r2SCAN predicts that cubic Rh7Mo in Fm-3m has a plasma energy of 6.79 eV, a r.m.s. Fermi speed of 4.99 ×10⁵ m/s and a ρ0 × λ of 5.75 ×10⁻¹⁶ Ω m².
r2SCAN predicts that monoclinic CrMoC in P21/c has a maximum spin moment within an atomic sphere of 1.87 Bohr magnetons and an altermagnetic stabilisation energy, min E_other − min EAM of -8.4 meV per magnetic atom.
r2SCAN+rVV10 with HSE06 band edges gives a F substitutional on Se in rhombohedral Ge2TeSe in R3m a 0–0 transition energy for electron capture starting from charge state 0 of 0.27 eV, a Franck–Condon shift for electron capture at charge 0 of 0.18 eV, an average vibrational quantum for electron capture by a centre of charge 0 of 16 meV, a lower bound on the Huang–Rhys factor S for electron capture in charge state 0 of 11.3 and a classical electron capture barrier ΔEb (initial charge 0) of 0.01 eV.
r2SCAN gives orthorhombic Ag2SbTe in Amm2 a Re εr at 633 nm wavelength of -6.1 and an imaginary part of the relative permittivity at 633 nm of 8.8.
PBEsol+SOC gives NpAs in Fm-3m a density of states N(E) averaged over approximately EF ± 0.2 eV of 2.745 states/eV per atom, a largest on-site spin moment of 3.104 Bohr magnetons and a maximum absolute local orbital moment of 3.662 Bohr magnetons. In experiments on it, the ordered moment is 2.5 μB (for Np, 4.2 K).
HSE06 gives monoclinic PdNiCo2 in P21/m (remark: doubtful: it includes the strain energy of another functional's geometry) a heat of formation of -0.11 eV/atom.
HSE06 gives monoclinic MnS2 in P21/c a computed minimum direct energy gap of 1.66 eV and a computed band-gap energy (incl. SOC) of 1.66 eV. In the lab, MnS2 (Pa-3) shows a band gap of 2.0 eV (approximate value quoted from Zhou et al.).
r2SCAN+U+rVV10 gives triclinic V6MgO5F19 in P1 a C44 of 26.9 GPa, a C55 of 26.3 GPa, a C66 of 42.1 GPa, a C14 of 1.5 GPa, a C15 of 0.0 GPa and a C16 of -4.9 GPa.